Simulation summary

| Crystal | Symmetry | Case | Functional | Result | measured |
|---|---|---|---|---|---|
| Ge3Si(010) surface | P21/m, monoclinic | hydrogen-terminated film, 11.8 Å thick | LDA | surface ionization energy 4.5 eV | - |
| Mg6Se5S(131) surface | C2/m, monoclinic | Mg6Se5S termination above Mg6Se5S, from the bulk band edges | HSE06 | surface ionization energy 5.6 eV | - |
| KFeCl4 | P21/c | (001) surface, 4.9 Å film | PBEsol | surface ionization energy 7.0 eV | - |
| HfGeBr4Cl2(010) surface | Cm, monoclinic | - | r2SCAN | surface ionization energy 7.2 eV | - |
| WTeO6 | R-3 | (01-12) surface, ending in half a plane of O over 2 O and WTe, from the bulk band edges | r2SCAN | surface ionization energy 8.7 eV | - |
| phenakite-type FLiBe(11-20) surface | - | a half-occupied layer of F termination above 2 F and Li2Be, from the bulk band edges | r2SCAN | surface ionization energy 9.8 eV | - |
| Pd2SeS3 | Pc, monoclinic | ultrathin sheet, number of layers: 3 | EV93 | surface ionization energy 4.5 eV | - |
| Ba4Ga2O7 | P21/c | (010) surface, ending in Ba over Ba2O, from the bulk band edges | r2SCAN | surface ionization energy 3.9 eV | - |
| AlGa3InP5(010) surface | Cm, monoclinic | film thickness 7.8 Å | r2SCAN+D4 | surface ionization energy 5.7 eV | - |
| cadmium sulphide(100) surface | P42/mnm, tetragonal | film thickness 10.6 Å | optB88-vdW | surface ionization energy 6.1 eV | CdS (P63mc): surface ionisation energy 7.26 eV (photoemission) |
| CaFe2Ti2P6O24(01-12) surface | R3, rhombohedral | CaO (out of CaO3) termination above O, from the bulk band edges | r2SCAN | surface ionization energy 7.7 eV | - |
| CdMgS2(100) surface | P-4m2, tetragonal | film thickness 10.2 Å | r2SCAN | surface ionization energy 6.3 eV | - |
| Cr3(PO4)2 | P21/c | (011) surface | r2SCAN+U+rVV10 | surface ionization energy 4.6 eV | - |
| SrH2S2 | - | ultrathin sheet, parallel-stacked bilayer, H on top of S | rVV10 | ionization energy 5.3 eV | - |
| SrCa2V2O8 | R-3 | (01-15) surface, ending in O over O and O, from the bulk band edges | r2SCAN | surface ionization energy 7.6 eV | - |
| orthorhombic CsPbBr3 | Pnma | (010) surface, ending in half a plane of Pb over Br, from the bulk band edges | r2SCAN+rVV10 | surface ionization energy 5.1 eV | CsPbBr3 (Pnma): surface ionisation energy 5.91 eV (film, UPS) |
| K2Li2SnTe4 | - | (110) film, about 9 Å thick (on the ordered crystal's own axes), with Se for the outermost Te | TM | ionization energy 5.5 eV | - |
| orthorhombic barium metaniobate(001) surface | C2221, orthorhombic | Ba2O2 termination above 3 O, from the bulk band edges | r2SCAN | surface ionization energy 5.1 eV | - |
| In2F3 | C2/m | (100) surface, ending in In over F, from the bulk band edges | r2SCAN | surface ionization energy 4.8 eV | - |
| TiZr2HfS8 | Pm, monoclinic | ultrathin sheet, number of layers: 2 | r2SCAN+D3(BJ) | surface ionization energy 6.6 eV | - |
| Cd2GeAs4(001) surface | Pnma, orthorhombic | 2 As termination above 2 Cd, from the bulk band edges | HSE06 | surface ionization energy 4.8 eV | - |
| marcasite FeTe2 | Pnnm | (100) surface, ending in half a plane of Fe over Te, from the bulk band edges | r2SCAN | surface ionization energy 4.4 eV | - |
| Sn2TiO6(110) surface | P42/mnm, tetragonal | 3 O termination above Ti2Sn4O6, from the bulk band edges | HSE06 | surface ionization energy 8.7 eV | - |
| CaRbBrI2(010) surface | P21/m, monoclinic | film thickness 9.2 Å | GAM | surface ionization energy 5.7 eV | - |
| ZnKP(11-20) surface | P63/mmc, hexagonal | film thickness 8.1 Å | PBEsol | surface ionization energy 3.8 eV | - |
| perovskite lanthanum scandate(100) surface | - | 2 O termination above LaO, from the bulk band edges | r2SCAN | surface ionization energy 6.2 eV | - |
| CrCuCaS3(001) surface | P21/m, monoclinic | S termination above S and Cr, from the bulk band edges | HSE06 | surface ionization energy 5.6 eV | - |
| silver tetrafluoroaurate(001) surface | I4/mcm, tetragonal | a half-occupied layer of Au termination above 2 F, from the bulk band edges | HSE06 | surface ionization energy 8.6 eV | - |
| HfCrAgS4(110) surface | Imma, orthorhombic | a half-occupied layer of Ag termination above S, from the bulk band edges | r2SCAN | surface ionization energy 5.6 eV | - |
| RbK3Na2As2 | P3m1 | (11-20) surface, 5.3 Å film | HISS | surface ionization energy 2.5 eV | - |
| Ba3BAsS7(102) surface | Pnma, orthorhombic | 2 S termination above Ba2S2, from the bulk band edges | HSE06 | surface ionization energy 5.5 eV | - |
| aluminum selenate(10-14) surface | R-3, rhombohedral | O termination above O and AlO, from the bulk band edges | HSE06 | surface ionization energy 9.5 eV | - |